Calculated properties

DFT-HSE06 predicts that Na3CrO4 [P21] has a computed minimum vertical gap between the valence and conduction bands of 2.51 eV.
DFT-HSE06 predicts that Ge3O4 [P42/mbc] has a computed minimum vertical gap between the valence and conduction bands of 3.21 eV and a computed SOC-corrected band gap of 3.18 eV.
In experiments on ThS2 (Pnma), the density is 7.3 g/cm³ (pycnometry). HSE06+D3 gives ThS2 [P-3m1] a computed minimum vertical gap between the valence and conduction bands of 3.73 eV, a computed SOC-corrected band gap of 3.58 eV, a ρ of 5.84 g/cm^3 and an energy relative to competing phases of 281 meV/atom.
DFT-HSE06 predicts that Tl3Ge2Br2Cl5 [I4/mmm] has a computed minimum vertical gap between the valence and conduction bands of 1.72 eV, a computed SOC-corrected band gap of 1.65 eV and a computed lowest direct energy gap with spin–orbit effects of 1.65 eV.
Experimentally, KSb5S8 (Pc) has an optical gap of 1.82 eV (crystalline). r2SCANh gives KSb5S8 [Pc] a computed minimum vertical gap between the valence and conduction bands of 2.41 eV.
DFT-HSE06 predicts that CsBe2P3O10 [C2/c] has a computed minimum vertical gap between the valence and conduction bands of 7.70 eV and a computed SOC-corrected band gap of 7.66 eV.
DFT-HSE06 gives orthorhombic WF6 a computed minimum vertical gap between the valence and conduction bands of 6.99 eV, a computed SOC-corrected band gap of 6.87 eV and a computed lowest direct energy gap with spin–orbit effects of 6.87 eV.
DFT-HSE06 predicts that CdScIO6 [P-31c] has a computed minimum vertical gap between the valence and conduction bands of 3.95 eV, a computed SOC-corrected band gap of 3.66 eV and a computed lowest direct energy gap with spin–orbit effects of 3.95 eV.
As measured, AgSbO3 (Fd-3m) has an optical gap of 2.3 eV (at room temperature, by spectroscopic ellipsometry, on a polished pressed pellet). As measured, AgSbO3 (phase not stated) has a band gap of 2.58 eV. DFT-HSE06 predicts that AgSbO3 [C2/m] has a computed minimum vertical gap between the valence and conduction bands of 1.74 eV, a computed SOC-corrected band gap of 1.71 eV and a computed lowest direct energy gap with spin–orbit effects of 1.71 eV.
DFT-HSE06 predicts that Rb2CdUTe4 [P2/m] has a computed minimum vertical gap between the valence and conduction bands of 1.60 eV.
DFT-HSE06 gives CrV2S4 [C2/m] a computed minimum vertical gap between the valence and conduction bands of 1.22 eV.
DFT-HSE06 gives CoNb2(P2O7)3 [P21/c] a computed minimum vertical gap between the valence and conduction bands of 2.45 eV.
DFT-HSE06 predicts that C13H11Cl2N2Sb [P21/m] has a computed minimum vertical gap between the valence and conduction bands of 2.95 eV, a computed SOC-corrected band gap of 2.90 eV and a computed lowest direct energy gap with spin–orbit effects of 2.95 eV.
DFT-HSE06 gives BaAlIO6 [P312] a computed minimum vertical gap between the valence and conduction bands of 4.91 eV, a computed SOC-corrected band gap of 4.77 eV and a computed lowest direct energy gap with spin–orbit effects of 4.89 eV.
r2SCAN+rVV10 gives Cd4SiAs4 [P21] (no spin) a computed minimum vertical gap between the valence and conduction bands of 0.09 eV.
DFT-r2SCAN gives Pd2HfO6 [P-31m] a computed minimum vertical gap between the valence and conduction bands of 1.55 eV.
DFT-HSE06 predicts that Fr3YF7 [Cm] has a computed minimum vertical gap between the valence and conduction bands of 2.89 eV and a computed SOC-corrected band gap of 2.82 eV.
DFT-r2SCAN predicts that Nd2CuRhO6 [P21/c] (remark: 4f levels left out) has a computed minimum vertical gap between the valence and conduction bands of 0.17 eV.
DFT-HSE06 predicts that Zn2(BF4)As [Cc] has a computed minimum vertical gap between the valence and conduction bands of 3.86 eV and a computed SOC-corrected band gap of 3.58 eV.
DFT-r2SCAN predicts that CdZn2O3 [Cc] has a computed minimum vertical gap between the valence and conduction bands of 0.57 eV.
r2SCAN+rVV10 predicts that Al4Ge9SiO26 [P-1] has a computed minimum vertical gap between the valence and conduction bands of 3.91 eV.
As measured, SrCrO4 (P21/c) has an optical gap of 2.45 eV (taken as an indirect gap, at an unstated temperature, by optical absorption, on a single crystal). DFT-HSE06 predicts that SrCrO4 [Cmcm] has a computed minimum vertical gap between the valence and conduction bands of 3.89 eV and a computed SOC-corrected band gap of 3.89 eV.
DFT-HSE06 gives Rb2Zn2Si8O19 [C2] a computed minimum vertical gap between the valence and conduction bands of 6.39 eV and a computed SOC-corrected band gap of 6.22 eV.
DFT-HSE06 gives SrHfTi2O7 [I-4m2] a computed minimum vertical gap between the valence and conduction bands of 3.85 eV.
As measured, AlN (P63mc) has a band gap of 5.9 eV (wurtzite, 300 K). DFT-HSE06 gives wurtzite AlN [P63mc] a computed minimum vertical gap between the valence and conduction bands of 5.65 eV.
DFT-HSE06 gives C6H16In2N2Se5 [C2/c] a computed minimum vertical gap between the valence and conduction bands of 2.87 eV and a computed SOC-corrected band gap of 2.78 eV.
r2SCAN+rVV10 gives AcHBr2 [P63/mmc] a computed minimum vertical gap between the valence and conduction bands of 4.73 eV and a computed SOC-corrected band gap of 4.72 eV.
r2SCANh gives La2Ga4O9 [Pbam] a computed minimum vertical gap between the valence and conduction bands of 4.39 eV, a computed SOC-corrected band gap of 4.37 eV, a ρ of 5.92 g/cm^3 and an energy relative to competing phases of 95 meV/atom.
r2SCAN+rVV10 predicts that C10H13BiI2O2 [C2/c] has a computed minimum vertical gap between the valence and conduction bands of 3.06 eV and a computed SOC-corrected band gap of 2.53 eV.
QSGW with the vertex predicts that AsSeI [P21/c] (on the r2SCAN+rVV10 structure) has a computed minimum vertical gap between the valence and conduction bands of 2.40 eV.
DFT-HSE06 gives Hg2CdF8 [P-1] a computed minimum vertical gap between the valence and conduction bands of 2.00 eV and a computed SOC-corrected band gap of 1.81 eV.
r2SCAN+U predicts that CrV2(PO4)3 [C2/c] has a computed minimum vertical gap between the valence and conduction bands of 0.99 eV.